C2H6Hg (P2_1/c, No. 14), at the lattice parameters of C2H6Zn; HSE06+D3; calculated energy gap: 5.27 eV
Cs2Co(CO3)2 (C2/m); HSE06; calculated energy gap: 4.56 eV
N6PTh3 (Cmc2_1, No. 36); r2SCAN; calculated energy gap: 0.00 eV
Ni7GaAs2Te2 (I4/mmm); r2SCAN; calculated energy gap: 0.00 eV
Ca3GeSe4 (Pmm2); HSE06; calculated energy gap: 1.51 eV
Al2Mo3O12 (P21/c); r2SCANh; calculated energy gap: 5.19 eV
BMn2O4 (P2_1/c, No. 14); r2SCAN+U; calculated energy gap: 1.33 eV
Nd3Ga3Ge2O10S3 (P-62c), on the r2SCAN structure; PBEsol-1/2 (remark: 4f levels left out); calculated energy gap: 4.57 eV
Mg4MnTe4Se (I-4); HSE06; calculated energy gap: 3.20 eV
SrAlGaTe4 (I222); r2SCAN+D3(BJ); calculated energy gap: 1.14 eV
O7PV3 (R3m, No. 160), ++− spin pattern; HSE06; calculated energy gap: 2.93 eV
CdO6Sb2 (P-31m, No. 162); HSE06; calculated energy gap: 3.54 eV; vs experiment: optical gap 3.48 eV (at an unstated temperature, from a diffuse-reflectance Tauc plot, on a powder)